Calculated properties

1. HgZn2CdSe3Te (Cm), 67% unlike-species pairs, Cm ordering: SCAN0 computed band gap Eg 1.92 eV
2. InAg2Ca, film with its surfaces parallel to the (10-10) planes, thickness: approx. 8 Å, indexing: ordered cell, substitution: Cu for outermost Ag: HISS workfunction 3.20 eV
3. BiCo2La6 (Immm): DFT (r2SCAN) computed band gap Eg 0.00 eV
4. monoclinic CoC2O4·2H2O, (20-1) surface plane, terminated by CoC2O4 over 2 H and, on the other side, terminated by 2 H over O: r²SCAN+U+rVV10 mean E_surf 0.37 J/m^2, mean direction-averaged surface stress (tensile positive) 0.6 N/m
5. Li2ZnSiO4 (Pmn21): DFT (r2SCAN) root-mean-square displacement of Li along one axis at 298 K 0.099 angstrom, root-mean-square displacement of Zn along one axis at 298 K 0.081 angstrom, root-mean-square displacement of Si along one axis at 298 K 0.066 angstrom, root-mean-square displacement of O along one axis at 298 K 0.079 angstrom
6. C (Fd-3m), Ga on C's site: DD-RSH-CAM no-phonon line energy for electron trapping by the defect in charge state 0 4.31 eV, mean phonon energy ħω for electron capture at q = 0 139 meV
7. Au2CdI4 (P-42m): DFT (LDA) (remark: without LO-TO splitting) highest Γ-point phonon frequency 155 cm-1
8. RuCoS4 (P2_1/c), j: 0.44, double counting: fixed, bands: r2scan, kelvin: 600: r²SCAN+DMFT at 600 K with J = 0.44 eV and a fixed double counting magnetic-ion contribution to the states at the poorer edge of the DMFT gap (0 if there is no gap or a wide band sets it) 0.00 %
9. alpha-aluminium oxide (R-3c), nearest-neighbor Mg_Al–C_Al pair: hybrid DFT (HSE06) (remark: another spin is within 0.1 eV) total magnetic moment in charge state +3 3 Bohr magnetons
10. C4H11NO2S (Pmn2_1): HSE06+D3 computed band gap Eg 7.79 eV
11. PuLi2NaCl6 (R3): r²SCAN+U electric field gradient (EFG) Vzz at sodium nuclei 0.193 ×10²¹ V/m², quadrupole asymmetry parameter for sodium 0.03, magnitude of the Na quadrupole coupling constant 0.485 MHz, highest NQR transition frequency for Na 0.243 MHz
12. Mn2Pd8Ga (Immm): DFT (r2SCAN) ⟨V_Bader⟩(Mn) 10.6 Å³, ⟨V_Bader⟩(Pd) 16.8 Å³, ⟨V_Bader⟩(Ga) 11.8 Å³
13. Al5AgTe8 (P-42m): hybrid DFT (HSE06) computed band gap Eg 1.65 eV
14. Ca2FeMoO6 (C2/m): r²SCAN+U shifted to the HSE06 gap static refractive index n(0) 2.61, optical permittivity ε_opt 6.79, n at 589 nm 1.98, static electronic birefringence 0.381, birefringence (λ = 589 nm) 1.028, threshold energy for direct absorption of 1 per micrometer 1.18 eV
15. SrCa3Hf4O12 (Pm), La on Ca's site, site 1a at 0.48 0 0.51, in the growth that favours it most: r²SCAN with HSE06 band edges (remark: further charges may be stable) formation energy (charge +1, Fermi level at VBM) -4.81 eV, formation energy (charge -1, Fermi level at VBM) 7.20 eV
16. hafnium titanate (HfTiO4) (P-1), conduction electrons: r²SCAN + spin-orbit coupling (remark: The electrons are so heavy that they may hop rather than move in bands, which the calculation assumes) highest power factor normalised by the relaxation time at 300 K 14 ×10¹⁰ W/(m K² s), highest power factor normalised by the relaxation time at 600 K 16 ×10¹⁰ W/(m K² s), highest power factor normalised by the relaxation time at 900 K 17 ×10¹⁰ W/(m K² s)
17. Zn3In2Te6 (R3): DD-r²SCANH with spin-orbit coupling minimum direct energy gap less the fundamental gap with the dielectric-dependent hybrid DD-r²SCANH 0.00 eV
18. Rh4FeV4 (I4/mmm): DFT (r2SCAN) V/N 13.4 Å3/atom
19. Ti2YO5 (Pmmn): hybrid DFT (HSE06) computed band gap Eg 0.37 eV
20. ZnHgMg2Se4 (I-42m): DFT (r2SCAN) calculated density 5.03 g/cm³, formation energy ΔEcp relative to the most competing phases 14 meV/atom, E_coh 2.93 eV/atom
21. Nb2Te3O11 (P2_12_12): DFT (r2SCAN) V/N 15.5 Å3/atom [measured: volume = 15.03 Å³/atom (diffraction)]
22. Cu47PdGe6 (P1), (001) surface plane: DFT (r2SCAN) surface formation energy 0.68 J/m^2
23. Ti3AsO2 (P-3m1): r²SCAN+rVV10 heat of formation -1.92 eV/atom
24. In2Hg3Te6 (C2): r²SCAN+rVV10 bulk modulus B 31 GPa